DFT results

monoclinic C4H5LiO2 [C2/c, no. 15], hole-type charge carriers
functional: HSE06 + SOC
Seebeck coefficient at 900 K and a carrier concentration of 1e+18 cm⁻³: 722 uV/K
Seebeck coefficient at 900 K and a carrier concentration of 1e+19 cm⁻³: 524 uV/K
Seebeck coefficient at 900 K and a carrier concentration of 1e+20 cm⁻³: 326 uV/K

monoclinic SrCoF4 [P2_1, no. 4]
functional: r2SCAN+U
magnetic moment: 0.00 Bohr magnetons per atom

amorphous Hf0.9P0.1O2.05 in contact with GaN
functional: r2SCAN with hybrid band edges
remark: a learned potential made the glass
hole injection barrier: 1.061 eV

MgV4O8 [C2]
functional: r2SCAN+U
antiferromagnetic transition temperature: 68 K
T_ord (mean field): 191 K
Curie-Weiss temperature θCW: 44 K
energy width of the spin-wave spectrum: 138 meV
spin-wave velocity along the fastest direction: 7.8 km s⁻¹
minimum spin-wave velocity: 3.3 km s⁻¹

orthorhombic Cu2ScAlO4 [Pbcn, no. 60]
functional: r2SCAN
magnetic moment: 0.00 Bohr magnetons per atom

monoclinic ZnCoB2O5 [C2/c, no. 15]
functional: r2SCAN+U
saturation magnetization: 0.00 T
ferromagnetic stabilization energy relative to the lowest competing magnetic order: -3.5 meV per magnetic atom

tetragonal MgCr3Pd12 [P4/mmm, no. 123]
functional: r2SCAN
electron occupation of the 3d subshell per chromium atom: 4.8
occupied Cr 3d band centre relative to EF: -1.83 eV
electron occupation of the 4d subshell per palladium atom: 9.4
occupied Pd 4d band centre relative to EF: -2.75 eV

rhombohedral La6CoIn2Ga [R-3, no. 148]
functional: r2SCAN
closest Co–In contact distance: 2.75 Å
closest La–Co contact distance: 3.01 Å
closest La–Ga contact distance: 3.15 Å

tetragonal SrLa2Ta2N6 [I4/mmm, no. 139], (001) surface plane, N-terminated, with La beneath
functional: r2SCAN
outward displacement of the outermost N atoms relative to the slab centre: -0.01 Å

tetragonal YPdSn3 [I4mm, no. 107]
functional: r2SCAN
E_form: -0.40 eV/atom

tetragonal BeCdGe2P4 [I-4, no. 82]
functional: r2SCAN + SOC
undoped a-axis Seebeck coefficient at 600 K: -153 uV/K
undoped a-axis Seebeck coefficient at 900 K: -77 uV/K
Seebeck coefficient along c at zero doping and T = 900 K: 84 uV/K

hexagonal Y3RhIn2Al3 [P-62m, no. 189]
functional: PBEsol
bulk resistivity at room temperature: 26.9 uOhm cm

orthorhombic Ba2MnSnTe5 [Cmc2_1, no. 36]
functional: r2SCAN+rVV10
average net Bader charge per Ba atom: 1.40 e
average net Bader charge per Mn atom: 1.00 e
average net Bader charge per Sn atom: 0.77 e
average net Bader charge per Te atom: -0.91 e

V8Cr2Mn [C2/m]
functional: r2SCAN
E_form: -0.01 eV/atom

monoclinic CrPt5Ge6 [P2_1/m, no. 11]
functional: r2SCAN
bulk modulus K: 144 GPa

K3SiBr7 [P4/mbm]
functional: r2SCAN
remark: doubtful
harmonic average of the effective mass of holes over crystal directions: 1.232 m₀

rock-salt lead telluride
functional: r2SCAN+rVV10
G-modulus: 27.5 GPa
Young's modulus E: 68.4 GPa
Poisson's ratio: 0.24
density: 8.13 g/cm^3
bulk modulus of elasticity: 44.7 GPa
elastic anisotropy index Aᵁ: 2.6
measured: shear modulus 21.1 GPa (300 K, from measured sound speeds, ultrasonic pulse-echo), Young's modulus 58 GPa, Poisson's ratio 0.26, density 8.16 g/cm³ (altaite, 293 K), bulk modulus 38.9 GPa (6-coordinated)

MgCu5S5Se [P3m1]
functional: PBEsol
E_form: -0.37 eV/atom

orthorhombic V3WRu2 [Cmmm, no. 65]
functional: r2SCAN
theoretical Eg (with SOC): 0.00 eV

orthorhombic Rb2CuF4 [Cmce, no. 64]
functional: r2SCAN
distance to the convex hull: 0.0 meV/atom
cohesive energy: 3.82 eV/atom
density: 4.32 g/cm^3

Fe3GaGe2 [P6/mmm], j: 0.4, double counting: fixed, bands: pbesol, kelvin: 600
functional: PBEsol+DMFT at 600 K with J = 0.4 eV and a fixed double counting
spectral weight on magnetic ions normalised to the total at the poorer edge of the DMFT energy gap, assigned 0 if there is no gap or a broad band sets it: 0.00 %

amorphous Ge2As3Se5
functional: r2SCAN+rVV10
remark: a learned potential made the glass
density: 4.37 g/cm^3

tetragonal CrNiAl2 [P4/mmm, no. 123]
functional: r2SCAN
mean atomic volume: 13.2 Å³ per atom

quadruple perovskite TmCu3Mn4O12 [Im-3]
functional: r2SCAN, with independent particles
film k at 193 nm: 0.95
index of refraction of the film at 193 nm: 1.64

tetragonal Cu2Ag2SnSb [P4mm, no. 99]
functional: LDA
E_form: 0.09 eV/atom

monoclinic NbMoTe4 [C2/m, no. 12]
functional: r2SCAN+rVV10
E_form: -0.33 eV/atom

tetragonal SrZn4Ga3 [P4/mmm, no. 123]
functional: r2SCAN
nearest-neighbour spacing d(Ga–Ga): 2.51 Å
closest Zn–Ga contact distance: 2.57 Å
closest Sr–Ga contact distance: 3.31 Å

tetragonal Sr2Pt3Al4Si [P-4m2, no. 115]
functional: r2SCAN
L* value: 86
a* (CIELAB colour): -5
b* value: 8
CIELAB chroma C*: 9

monoclinic Co6OF11 [Cm, no. 8]
functional: r2SCAN+U shifted to the HSE06 gap
refractive index for 589 nm light polarised parallel to the b-axis: 1.59
589 nm refractive index along an indicatrix axis inclined at 47° to a: 1.66
principal index of refraction at λ = 589 nm with vibration direction 27° from c: 1.95

tetragonal Ce2VZnAs2O2 [P-4m2, no. 115]
functional: HSE06
theoretical spin-resolved band gap (one channel): 2.19 eV

triclinic NSe2O [P-1, no. 2]
functional: rVV10
CBM effective mass: 1.33 m₀

tetragonal AgZnF3 [P4/mbm, no. 127]
functional: r2SCAN
mean atomic volume: 12.4 Å³ per atom
measured: AgZnF3 (Pm-3m): volume 11.77 Å³/atom (diffraction)